DFT results

r²SCAN run on GaAl2P3 in Cc finished: E_form = -0.67 eV/atom
MACE-MPA-0 (machine-learned potential) run on PbPdPt2O6 in Cmmm finished: E_form = -0.80 eV/atom
r2SCAN+rVV10 run on CdNpBr6 in C2/m finished: minimum neptunium–bromine bond distance d_min = 2.73 Å, minimum cadmium–bromine bond distance d_min = 2.75 Å
r²SCAN run on Ca2Ag2In in C2/c finished: average QTAIM atomic volume of Ca = 15.6 Å3, average QTAIM atomic volume of Ag = 29.6 Å3, average QTAIM atomic volume of In = 34.9 Å3
DD-RSH-CAM run on ZnInGaO4 in R3m, interstitial arsenic atom (As_i) finished: (+/3+) transition level above the valence band = 3.55 eV, (+/3+) transition level below the conduction band = 0.92 eV, (0/+) donor level above the valence band = 4.44 eV, (0/+) donor level below the conduction band = 0.03 eV
r2SCAN+rVV10 run on Cmcm CrB(021) on P63/mmc WS2(0001) (remark: this method failed a lab check: work of separation) finished: separation work = 1.94 J m-2
r2SCAN+rVV10 shifted to the HSE06 gap run on Ba2MnTe3 in Pnma finished: n_a(589 nm) = 2.76, index of refraction along b at a wavelength of 589 nm = 2.79, refractive index n_c at 589 nm = 2.78
r2SCAN+rVV10 run on CsPmCdSe3 in Cmcm finished: mean atomic volume = 32.1 Å³ per atom
r²SCAN run on Zr2MoPd in P4/mmm finished: Zr 4d PDOS per atom integrated over occupied states = 2.9, centroid of the occupied Zr 4d PDOS (E_F = 0) = -2.02 eV, Mo 4d PDOS per atom integrated over occupied states = 5.5, centroid of the occupied Mo 4d PDOS (E_F = 0) = -1.41 eV, Pd 4d PDOS per atom integrated over occupied states = 9.1, centroid of the occupied Pd 4d PDOS (E_F = 0) = -3.95 eV
r²SCAN run on ordered Ba0.5Sr0.5Al2O4 in Imm2 (remark: signs depend on the cell's orientation) finished: electronic contribution to the electro-optic coefficient r42 = -0.29 pm/V, electronic contribution to the electro-optic coefficient r51 = -0.22 pm/V, electronic contribution to the electro-optic coefficient r13 = -0.22 pm/V, electronic contribution to the electro-optic coefficient r23 = -0.28 pm/V, electronic contribution to the electro-optic coefficient r33 = 0.35 pm/V
r²SCAN run on Y2Pd6As3 in P-62m finished: imaginary dielectric function ε_2 (interband only) at 0.5 eV = 70, imaginary dielectric function ε_2 (interband only) at 0.75 eV = 40, imaginary dielectric function ε_2 (interband only) at 1 eV = 31, imaginary dielectric function ε_2 (interband only) at 1.25 eV = 34, imaginary dielectric function ε_2 (interband only) at 1.5 eV = 26, imaginary dielectric function ε_2 (interband only) at 2 eV = 19
r²SCAN run on Hf9Re4Si in P6_3/mmc finished: average QTAIM atomic volume of Hf = 17.3 Å3, average QTAIM atomic volume of Re = 23.1 Å3, average QTAIM atomic volume of Si = 25.0 Å3
r²SCAN run on ordered Sn0.5Si0.5PO4 in C2/m finished: Pugh's ratio B/G = 1.60, P-wave velocity V_P = 6.66 km/s, transverse acoustic velocity = 3.89 km/s, mean sound speed = 4.31 km/s, characteristic Debye temperature Θ = 566 K, minimum lattice contribution to the thermal conductivity = 1.6 W/(m K)
r²SCAN run on MgHfIn in P6_3/mmc finished: ρλ along the worst axis = 51.1 ×10⁻¹⁶ Ω m²
r²SCAN run on Au4Si in I-42m finished: G-modulus = 27.0 GPa, elastic modulus = 75.6 GPa, transverse contraction ratio = 0.40, crystal density = 15 g/cm³, hydrostatic bulk modulus = 114 GPa, universal anisotropy index A^U = 1.9
PBEsol run on HfNbN in P4/nmm finished: E_form = -1.21 eV/atom
EAM (force field) run on CuAg in P-6m2 (remark: without LO-TO splitting) finished: highest phonon wavenumber at q = 0 (without LO–TO splitting) = 213 cm-1
r2SCAN+rVV10 run on SrLa5ZnW2O13Cl5 in P-1, (100) slab finished: E_vac − E_VBM = 6.56 eV
PBEsol run on CdMg6S7 in R3m finished: calculated smallest direct gap = 2.278 eV
r2SCAN with HSE06 band edges run on CuNbO3 in C2/m, antisite niobium on the copper sublattice (Nb_Cu), 4g site at (0, 0.15, 0) (remark: further charges may be stable) finished: E_ZPL (hole capture, initial charge +2) = 1.48 eV, reorganisation energy λ for hole capture by a centre of charge +2 = 0.42 eV, average phonon energy for hole capture in charge state +2 = 48 meV, Huang–Rhys factor (lower bound) for hole capture in the +2 charge state = 8.9, classical barrier for nonradiative hole capture in charge state +2 = 0.66 eV, luminescence band maximum for radiative capture of a hole by the defect with charge +2 = 1.06 eV
r²SCAN run on SrCaLa2Ni in P4/mmm finished: La 5d PDOS per atom integrated over occupied states = 2.5, centroid of the occupied La 5d PDOS (E_F = 0) = -1.33 eV, La 4f PDOS per atom integrated over occupied states = 0.1, centroid of the occupied La 4f PDOS (E_F = 0) = -1.43 eV, Ni 3d PDOS per atom integrated over occupied states = 8.9, centroid of the occupied Ni 3d PDOS (E_F = 0) = -2.34 eV
r2SCAN + SOC run on Na3SnSi3O9F in C2/m, electrons finished: Seebeck coefficient S at T = 900 K and doping concentration 1e+18 cm⁻³ = -555 uV/K, Seebeck coefficient S at T = 900 K and doping concentration 1e+19 cm⁻³ = -358 uV/K, Seebeck coefficient S at T = 900 K and doping concentration 1e+20 cm⁻³ = -173 uV/K
r²SCAN run on TlScMo2O8 in P-3m1, (10-10) slab, O (out of MoO2) termination above MoO (out of MoO2) and 2 O, from the bulk band edges finished: E_vac − E_VBM = 9.26 eV
r²SCAN run on Ba2Zn6Si3 in P-62m finished: E_form = -0.29 eV/atom
r²SCAN run on Ga0.933Ir0.067As in F-43m, random alloy finished: E_form = -0.39 eV/atom
HSE06 run on C14H13NO3S in P-1 finished: calculated min. direct gap = 3.77 eV, bandgap calculated with spin–orbit coupling (SOC) = 3.67 eV
r²SCAN run on Lu2CI2 in P-3m1 finished: E_g (r2SCAN, no SOC) = 0.66 eV
r²SCAN run on BaCu4As3 in P4/mmm, (101) slab finished: specific surface energy = 0.67 J m-2
r2SCAN with the coupling to phonons run on Ti5ON4 in I4/m, spin-orbit: if heavy finished: r2SCAN electronic specific heat coefficient γ, including any spin-orbit correction = 14.43 mJ/(mol K²)
r²SCAN run on RbPa(PO4)2 in P-3 finished: density of states effective mass for electrons = 45 m_e, effective density of states for electrons at T = 300 K = 7.7e+21 cm^-3, CB1–CB2 separation = 0.37 eV, effective mass of holes = 4.1 m_e, hole density-of-states effective mass = 7.4 m_e, effective valence band density of states (300 K) = 5.1e+20 cm^-3
r2SCAN+U+rVV10 run on 1T-GeI2 finished: E_form = -0.31 eV/atom [measured: formation enthalpy -77.83 kJ/mol (powder, 298 K, solution calorimetry)]
r²SCAN run on V2FePt3 in Cmmm, (010) slab, VPt termination above FePt finished: E_vac − E_F = 4.63 eV